* tetragonal ZrCu2Si2 in #139: DFT-r2SCAN ab-plane electron-phonon resistivity at 300 K 24.50 μΩ-cm, e-ph resistivity at 300 K (I ∥ c) 29.36 μΩ-cm, electron-phonon coupling constant λ 0.252, electron mean free path at 300 K 14.74 nm
* alpha-titanium, +2% uniaxial strain along [0001]: DFT-r2SCAN ab-plane electron-phonon resistivity at 300 K 45.67 μΩ-cm, e-ph resistivity at 300 K (I ∥ c) 43.28 μΩ-cm, electron-phonon coupling constant λ 0.502, electron mean free path at 300 K 3.064 nm [measured: unstrained Ti (P63/mmc): resistivity = 48 μΩ cm (single crystal, along c, 273 K); unstrained Ti (hcp, P63/mmc): electron–phonon coupling constant = 0.38; unstrained Ti (α, hexagonal close-packed, P63/mmc): resistivity = 45.35 μΩ cm (single crystal, in the basal plane, 298 K)]
* RuPt in P-6m2: DFT-PBEsol ab-plane electron-phonon resistivity at 300 K 19.17 μΩ-cm, e-ph resistivity at 300 K (I ∥ c) 17.82 μΩ-cm, electron-phonon coupling constant λ 0.652, electron mean free path at 300 K 3.203 nm
* tetragonal ScZrTe in #129: DFT-r2SCAN ab-plane electron-phonon resistivity at 300 K 22.18 μΩ-cm, e-ph resistivity at 300 K (I ∥ c) 76.64 μΩ-cm, electron-phonon coupling constant λ 0.424, electron mean free path at 300 K 6.601 nm